monoclinic Se (space group C2/c), at a pressure of 2 GPa; HSEsol; calculated minimum vertical band gap 1.016 eV; vs experimental value: Se (P3221) at ambient pressure: smallest direct gap = 1.95 eV (at an unstated temperature)
monoclinic In3GaP3As (space group Cm), +2.4% biaxial strain parallel to (001); DFT-r2SCAN; calculated minimum vertical band gap 0.520 eV
rhombohedral PtIn2GeO6 (space group R3), uniaxially strained by +3.6% along [0001], zero transverse strain; DFT (LDA) (remark: doubtful: the cell isn't fully relaxed); calculated minimum vertical band gap 0.387 eV
tetragonal Rb2AuI (space group P4/mmm), constrained to the Rb2AuBr lattice; BEEF-vdW; calculated minimum vertical band gap 2.486 eV
rhombohedral KNaBa2Br6 (space group R3), -0.75% biaxial strain parallel to (0001); GW (G0W0@r2SCAN); calculated minimum vertical band gap 7.187 eV
Rb2SrCd2S4 (space group C2/m), +2% biaxial strain in the (001) plane; DD-RSH-CAM; calculated minimum vertical band gap 3.527 eV
rhombohedral ordered Sb2Se0.5Te2.5 (space group R-3m); HISS; calculated minimum vertical band gap 0.469 eV
cubic Li9NSe3 (space group Pm-3m), constrained to the Li9NS3 lattice; HLE16; calculated minimum vertical band gap 3.447 eV
rhombohedral CuInAl3GaS8 (space group R3m); DFT-HSE06; calculated minimum vertical band gap 1.867 eV; reciprocal of the direction-averaged inverse hole effective mass 0.748 mₑ
rhombohedral Li4SrAs2(11-20) surface (space group R-3m), 10.9-Å-thick slab; DFT-PBEsol; calculated minimum vertical band gap 1.030 eV
orthorhombic K2Li2TiSe4 (space group C222); DFT-r2SCAN; calculated minimum vertical band gap 2.061 eV
tetragonal ZnSnAs2 (space group P-4m2), constrained to the ZnSnP2 lattice; SCAN; calculated minimum vertical band gap 0.438 eV; vs experimental value: unstrained ZnSnAs2 (I-42d): band gap = 0.73 eV
orthorhombic YWN3 (space group Ama2); DD-RSH-CAM; calculated minimum vertical band gap 3.080 eV
tetragonal La2In2O4I3Br (space group I4mm); DSH; calculated minimum vertical band gap 2.054 eV
monoclinic Ba2MgO3(001) surface (space group C2/c), 12.5-Å-thick slab; DFT-HSE06; calculated minimum vertical band gap 3.845 eV
CdB2GeO6 (space group R-3), on the lattice of MgB2GeO6; DFT (LDA); calculated minimum vertical band gap 4.692 eV
MgLuAlO4 (space group Imma); r2SCAN50; calculated minimum vertical band gap 8.445 eV
tetragonal CsKNa2Te2 (space group P4mm), +2.4% biaxial strain parallel to (110); DFT-HSE06; calculated minimum vertical band gap 2.599 eV; strain-induced change in total energy 3.905 meV atom⁻¹; average in-plane stress (tensile positive) 0.644 GPa
rhombohedral CsBaN3O6 (space group R3); r2SCAN0+SOC; calculated minimum vertical band gap 5.517 eV
tetragonal ScInAl2N4 (space group P-4m2); DFT-HSE06; calculated minimum vertical band gap 3.254 eV
As4S7 (space group P-1); PBEsol0; calculated minimum vertical band gap 1.453 eV
LuMoN3 (space group Ama2); SCAN+rVV10; calculated minimum vertical band gap 1.686 eV
In2TaPO8 (space group Cmmm), at 6 GPa; DFT-PBEsol; calculated minimum vertical band gap 1.403 eV
W2Mo2S5Te3 (space group P3m1), -1.6% uniaxial strain along [11-20]; HSE06+D3(BJ); calculated minimum vertical band gap 1.051 eV
Mg2Pb3S3Se2 (space group R-3m); HISS; calculated minimum vertical band gap 1.623 eV
cubic CdSe (space group F-43m), uniaxially strained by +2% along [110], zero transverse strain; r2SCAN+D3(BJ); calculated minimum vertical band gap 0.932 eV; vs experimental value: unstrained CdSe (zincblende, F-43m): band gap = 1.7 eV (300 K)
zinc-blende MgTe, uniaxial [110] strain of -1%; DSH; calculated minimum vertical band gap 3.683 eV; vs experimental value: unstrained MgTe (F-43m): band gap = 3.5 eV (quoted in the Experimental column of Table 1)
triclinic C14H14N4O6 (space group P-1), uniaxial [100] strain of +1.5%; HSE06+D3(BJ); calculated minimum vertical band gap 3.575 eV
tetragonal ZnSc2GeN4 (space group I-42m), constrained to the ZnGa2GeN4 lattice; DFT-PBEsol; calculated minimum vertical band gap 3.015 eV
BaCN2 (space group R-3m), +1% biaxial strain in the (0001) plane, other dimensions held; DFT-HSE06; calculated minimum vertical band gap 5.023 eV; strain-induced change in total energy 1.012 meV atom⁻¹; average in-plane stress (tensile positive) 0.995 GPa
monoclinic SrGa4S7 (space group C2/c); DFT-HSE06; calculated minimum vertical band gap 2.910 eV
orthorhombic RbKAuBi (space group Ama2); DD-r2SCANH; calculated minimum vertical band gap 1.828 eV